{"compound": "LaMgPd2", "space_group": "No. 59", "method": "r²SCAN", "bulk modulus B [GPa]": 70}
{"compound": "Ca4CuZn", "space_group": "No. 123", "method": "PBEsol", "lowest zone-center optical phonon frequency (negative if imaginary) [cm⁻¹]": 49.78, "ρph(300 K) in the ab plane [μΩ cm]": 21.10, "ρc (phonon-limited, 300 K) [μΩ cm]": 17.40, "electron-phonon coupling constant λ": 0.282, "electron mean free path at 300 K [nm]": 8.561}
{"compound": "delafossite CuAlO2", "space_group": "R-3m", "system": "+2% uniaxial strain along [0001]", "method": "PBEsol", "cell volume per atom [Å^3/atom]": 10.0, "experimental value": "unstrained CuAlO2 (R-3m): volume 10.04 Å³/atom (diffraction)"}
{"compound": "BaAgAu2Si", "space_group": "No. 123", "method": "r²SCAN", "cell volume per atom [Å^3/atom]": 24.4}
{"compound": "Sc8Fe2Au", "space_group": "C2/m", "method": "r²SCAN", "Fermi-level DOS including spin-orbit effects [per eV per atom]": 0.70}
{"compound": "Sm2AlGe6", "space_group": "C2/m", "method": "r²SCAN", "electronic DOS at the Fermi energy [per eV per atom]": 0.24}
{"compound": "Na3Ce3PaS8", "space_group": "No. 166", "method": "HSE06", "computed band gap [eV]": 1.61}
{"compound": "Mn3CoIr12", "space_group": "No. 123", "method": "r²SCAN", "cell volume per atom [Å^3/atom]": 13.8}